NaMnBi (P4/nmm, tetragonal) was studied in r2SCAN, averaged at 300 K, where its ⟨mh*⟩ equals 0.49 mₑ.

Within r2SCAN, bismuth trichloride (Pnma, orthorhombic) is found to have an enthalpy of formation of -1.14 eV atom⁻¹. Experimentally, BiCl3 (phase not stated) has a formation enthalpy of -379.1 kJ/mol (298 K).

Ba2ZnTeO6 (R-3m, rhombohedral) was studied in G₀W₀@r2SCAN, where its minimum over k of Ec(k) − Ev(k) in r2SCAN-based G0W0 equals 4.50 eV and its direct QP gap minus fundamental QP gap (G_0W_0 from r2SCAN) equals 0.10 eV.

Within r2SCAN, ordered Rb0.5Na0.5I (R-3m, rhombohedral) is found to have an enthalpy of formation of -1.58 eV atom⁻¹.

Within r2SCAN+rVV10, NiFeS (Cmcm, orthorhombic) is found to have an enthalpy of formation of -0.30 eV atom⁻¹.

Ti2CGe MAX phase (P63/mmc, hexagonal) was studied in r2SCAN, where its bulk resistivity at room temperature equals 18.7 μΩ cm. Measurements on it find a resistivity of 30 μΩ cm (211 MAX phase, 300 K).

sodium ferrite (P3121, trigonal) was studied in PBE, where its ρ_calc equals 3.37 g/cm3, its decomposition energy (negative if stable) equals 35 meV atom⁻¹ and its cohesive energy Ec equals 4.55 eV atom⁻¹. In the lab, NaFeO2 (phase not stated) shows a density of 4.05 g/cm³.

Within PET-MAD-S 1.6+D3(BJ) (machine-learned potential), Cs2PbCl6 (Fm-3m) is found to have a V/N of 31.3 Å^3/atom. In experiments on it, the volume is 31.39 Å³/atom (diffraction).

Within HSE06, lithium iodide (F-43m, cubic) is found to have a net magnetization of 0.00 μB/atom.

monocalcium ferrite (C2/c, monoclinic) was studied in r2SCAN+U, where its V/N equals 12.2 Å^3/atom.

Within r2SCAN, La2CH2 (P-3m1, trigonal) is found to have a ρ_calc of 5.46 g/cm3, a cohesive energy Ec of 4.49 eV atom⁻¹ and a density of states at the Fermi level of 0.07 per eV per atom.

Within PBEsol+DMFT at 600 K with a fixed double counting, paramagnetic, Co2BeSi (Fm-3m, cubic) (double counting: fixed, kelvin: 600) is found to have a calculated paramagnetic-phase band gap from dynamical mean-field theory of 0.0 eV, a DMFT mass enhancement 1/Z of 1.3, a Sommerfeld coefficient γ per formula unit from DMFT of 4.1 mJ/(mol K²), a largest long-lived local moment along one axis in paramagnetic DMFT of 0.1 μB and a maximum root-mean-square z component of the instantaneous local moment in DMFT of 1.29 μB.

La3Pt7Al2 (R-3m) was studied in PBE, where its ρ_calc equals 13.07 g/cm3, its decomposition energy (negative if stable) equals 13 meV atom⁻¹, its cohesive energy Ec equals 5.95 eV atom⁻¹ and its density of states at the Fermi level equals 0.49 per eV per atom.

Within PBEsol, AlCu (P4/nmm) is found to have an enthalpy of formation of -0.14 eV atom⁻¹. As measured, AlCu (η2, C2/m) has a formation enthalpy of -39.9 kJ/mol.

Within LDA, NaLiO (F-43m, cubic) (remark: doubtful: the cell and its end members may not have kept one structure) is found to have a mixing enthalpy with respect to Fm-3m Li2O and Fm-3m Na2O of 127.8 meV atom⁻¹.

LiMnTcBr6 (P312) was studied in r2SCAN+U+rVV10 (remark: the magnetic order is undecided), where its largest atom-resolved magnetic moment equals 4.54 μB and its μ0M equals 0.00 T.

Mn2CrI6 (P21/c, monoclinic) was studied in r2SCAN+U+rVV10 (remark: the magnetic order is undecided), where its largest atom-resolved magnetic moment equals 4.61 μB, its μ0M equals 0.00 T and its energy advantage of parallel spin alignment over the best alternative arrangement equals -8 meV per magnetic atom.

ZnTe (F-43m) was studied in MS2, where its V/N equals 27.8 Å^3/atom. In experiments on it, the volume is 28.08 Å³/atom (diffraction).

SrTa2O6 (P-31m) was studied in HSE06, where its calculated lowest direct bandgap equals 6.06 eV. Experimentally, SrTa2O6 (orthorhombic, Pnma) has a band gap of 4.4 eV.

Within Stillinger-Weber (force field), ordered Cd0.2Hg0.8S (R3m, rhombohedral) is found to have a V/N of 25.1 Å^3/atom.

InGa7Se8 (P3m1) (-1.5% biaxial strain in the (0001) plane) was studied in HSE06@PBE, where its calculated energy gap equals 1.68 eV.

Within r2SCAN+rVV10, B-tantalum(V) oxide is found to have a V/N of 11.8 Å^3/atom. In the lab, Ta2O5 (Pmmm) shows a volume of 12.73 Å³/atom (diffraction).

Within r2SCAN, wolframite-type MgWO4 (P2/c) is found to have a ρ_calc of 6.89 g/cm3, a decomposition energy (negative if stable) of -99 meV atom⁻¹ and a cohesive energy Ec of 6.16 eV atom⁻¹. Experimentally, it has a density of 6.89 g/cm³.

Within r2SCAN, Th2RuSi3 (Fmmm) is found to have a ρ_calc of 8.72 g/cm3, a decomposition energy (negative if stable) of -28 meV atom⁻¹, a cohesive energy Ec of 6.22 eV atom⁻¹ and a density of states at the Fermi level of 0.50 per eV per atom.

BaSrVO4 (I4mm) was studied in r2SCAN+U, where its largest atom-resolved magnetic moment equals 0.77 μB and its μ0M equals 0.00 T.

B2 SiRu was studied in PBE, where its calculated energy gap equals 0.00 eV. In the lab, SiRu (P213) shows a band gap of 0.26 eV (electrical transport).

Rb3K5Be8O12 (Pm) was studied in r2SCAN+rVV10, where its shear modulus equals 20 GPa and its tensile modulus equals 54 GPa.

Within r2SCAN, Li4Cl (I41/amd, tetragonal) is found to have an enthalpy of formation of -0.66 eV atom⁻¹.

MgMn(BO3)2 (R-3) was studied in r2SCAN+U, where its ρ_calc equals 3.75 g/cm3.

Within r2SCAN, KFeO (I4/mmm) is found to have a ρ_calc of 2.97 g/cm3, a decomposition energy (negative if stable) of 212 meV atom⁻¹ and a cohesive energy Ec of 3.84 eV atom⁻¹.

FeAsS (P21/c) (-2% biaxial strain in the (100) plane) was studied in LDA (remark: doubtful: the k-points may have missed a band edge, or a crossing of bands), where its directional harmonic mean hole mass ⟨1/mh*⟩⁻¹ equals 0.907 mₑ.

CuAlGe2P4 (I-4, tetragonal) was studied in r2SCAN+rVV10, where its ρ_calc equals 3.87 g/cm3, its decomposition energy (negative if stable) equals -5 meV atom⁻¹ and its cohesive energy Ec equals 4.06 eV atom⁻¹.